First-principles data

At the RPBE level, titanium tetrachloride in P21/c (remark: it relaxed far from the starting structure) shows an atomic volume of 50 A^3/atom. When it is measured, the volume is 29.62 Å³/atom (150 K, diffraction).